{"compound": "Y2GaS2", "space_group": "P4/nmm", "method": "r2SCAN+rVV10", "atomic volume [Å³/atom]": 22}
{"compound": "trigonal SiC", "space_group": "P3m1", "system": "+0.75% biaxial strain in the (0001) plane", "method": "DFT-PBE", "atomic volume [Å³/atom]": 11, "experiment": "unstrained SiC (R3m): volume 10.33 Å³/atom (diffraction)"}
{"compound": "tetragonal CoPt₂Be", "space_group": "P4/mmm", "method": "DFT-PBE", "atomic volume [Å³/atom]": 13}
{"compound": "Ag", "system": "+0.75% biaxial strain in the (001) plane", "method": "DFT-r2SCAN", "atomic volume [Å³/atom]": 17, "experiment": "unstrained Ag (Fm-3m): volume 16.87 Å³/atom (diffraction)"}
{"compound": "triclinic Li₃Mn₂(PO₄)₃", "space_group": "P1̄", "method": "r2SCAN+U", "atomic volume [Å³/atom]": 11}
{"compound": "hexagonal TlBH₄", "space_group": "P6₃mc", "method": "DFT-r2SCAN", "atomic volume [Å³/atom]": 13}
{"compound": "triclinic Pb₅Te₃I₄", "space_group": "P1̄", "method": "r2SCAN+rVV10", "atomic volume [Å³/atom]": 40}
{"compound": "tetragonal SnSi₅", "space_group": "I4̄m2", "system": "-3% biaxial strain in the (001) plane", "method": "PET-MAD-S 1.6 (machine-learned potential)", "atomic volume [Å³/atom]": 22}